orthorhombic germanium selenide (Pnnm, No. 58) by hybrid DFT (HSE06) => calculated band gap 0.28 eV [experiment: GeSe (Pnma): band gap 1.0 eV (single crystal, optical absorption)]
antifluorite Mg2Sn (Fm-3m) by DFT (r2SCAN) => calculated band gap 0.20 eV [experiment: band gap 0.21 eV (antifluorite, 298 K)]
rhombohedral PbCd2UO6 (R-3, No. 148) by DFT (r2SCAN) => field gradient Vzz (O) 2.56 ×10²¹ V/m², field gradient's asymmetry (O) 0.75, quadrupole coupling size (O) 1.58 MHz, highest NQR line (O) 0.437 MHz
tetragonal Ni3Pt5Si4 (I-42m, No. 121), 75% unlike-species pairs, I-42m ordering by PBEsol+DMFT => largest lasting moment of a d shell in the paramagnet 0.077 μB, largest instantaneous moment of a d shell 0.979 μB, mass enhancement of the quasiparticles 1.161
tetragonal Li2EuGeS4 (I-42m, No. 121), for T = 600 K by DFT (r2SCAN) => cubic forces at classical thermal displacements percent of harmonic 27, four phonon percent of heat carrying phonons scattering 12, tunnelling percent of conductivity 17
monoclinic HfPt8Cu2 (C2/m, No. 12) by DFT (r2SCAN) => interband ε2 (3 eV) 14, interband ε2 (5 eV) 7.2
triclinic CoFe3V2(PO4)6 (P1, No. 1) by r2SCAN+U => elastic constant (C24) -18.1 GPa, elastic constant (C25) -2.6 GPa, elastic constant (C26) -26.2 GPa, elastic constant (C34) -11.9 GPa, elastic constant (C35) -24.7 GPa, elastic constant (C36) -4.8 GPa
PrAu2In (Fm-3m) by DFT (r2SCAN) => bulk modulus 90 GPa